{"formula": "CLa5Sn3", "sg": "P63/mcm, No. 193", "xc": "a learned potential, on a structure that the potential relaxed and DFT didn't", "equilibrium volume V0 from ML force field relaxation only (no DFT relaxation) [Å³ per atom]": 29.49, "MLFF formation energy E_form of the MLFF-optimised structure without DFT re-optimisation [eV per atom]": -0.729, "ΔE_MLIP vs. competing phases (MLIP-relaxed, not DFT-relaxed) [meV/atom]": 31}
{"formula": "AsCd3K", "sg": "I4/mmm, No. 139", "xc": "a learned potential, on a structure that the potential relaxed and DFT didn't", "equilibrium volume V0 from ML force field relaxation only (no DFT relaxation) [Å³ per atom]": 24.52, "MLFF formation energy E_form of the MLFF-optimised structure without DFT re-optimisation [eV per atom]": -0.212, "ΔE_MLIP vs. competing phases (MLIP-relaxed, not DFT-relaxed) [meV/atom]": 91}
{"formula": "CF2Li4N2", "sg": "C2/m, No. 12", "xc": "a learned potential, on a structure that the potential relaxed and DFT didn't", "equilibrium volume V0 from ML force field relaxation only (no DFT relaxation) [Å³ per atom]": 10.25, "MLFF formation energy E_form of the MLFF-optimised structure without DFT re-optimisation [eV per atom]": -1.788, "ΔE_MLIP vs. competing phases (MLIP-relaxed, not DFT-relaxed) [meV/atom]": 40}
{"formula": "lithium orthogermanate (Li4GeO4)", "sg": "Fmm2, No. 42", "xc": "a learned potential, on a structure that the potential relaxed and DFT didn't", "equilibrium volume V0 from ML force field relaxation only (no DFT relaxation) [Å³ per atom]": 9.57, "MLFF formation energy E_form of the MLFF-optimised structure without DFT re-optimisation [eV per atom]": -2.222, "ΔE_MLIP vs. competing phases (MLIP-relaxed, not DFT-relaxed) [meV/atom]": 60, "observed": "Li4GeO4 (Cmcm): volume 9.60 Å³/atom (diffraction)"}
{"formula": "LiNiBe2", "sg": "Fm-3m", "xc": "a learned potential, on a structure that the potential relaxed and DFT didn't", "equilibrium volume V0 from ML force field relaxation only (no DFT relaxation) [Å³ per atom]": 9.28, "MLFF formation energy E_form of the MLFF-optimised structure without DFT re-optimisation [eV per atom]": -0.086, "ΔE_MLIP vs. competing phases (MLIP-relaxed, not DFT-relaxed) [meV/atom]": 174}
{"formula": "CaCoO3", "sg": "Fddd, No. 70", "xc": "a learned potential, on a structure that the potential relaxed and DFT didn't", "equilibrium volume V0 from ML force field relaxation only (no DFT relaxation) [Å³ per atom]": 11.95, "MLFF formation energy E_form of the MLFF-optimised structure without DFT re-optimisation [eV per atom]": -1.920, "ΔE_MLIP vs. competing phases (MLIP-relaxed, not DFT-relaxed) [meV/atom]": 137}
{"formula": "Ga6Ho2Os", "sg": "Fm-3m, No. 225", "xc": "a learned potential, on a structure that the potential relaxed and DFT didn't", "equilibrium volume V0 from ML force field relaxation only (no DFT relaxation) [Å³ per atom]": 18.29, "MLFF formation energy E_form of the MLFF-optimised structure without DFT re-optimisation [eV per atom]": -0.545, "ΔE_MLIP vs. competing phases (MLIP-relaxed, not DFT-relaxed) [meV/atom]": 45}
{"formula": "Br3GaH5N", "sg": "P213, No. 198", "xc": "a learned potential, on a structure that the potential relaxed and DFT didn't", "equilibrium volume V0 from ML force field relaxation only (no DFT relaxation) [Å³ per atom]": 20.46, "MLFF formation energy E_form of the MLFF-optimised structure without DFT re-optimisation [eV per atom]": -0.603, "ΔE_MLIP vs. competing phases (MLIP-relaxed, not DFT-relaxed) [meV/atom]": 8}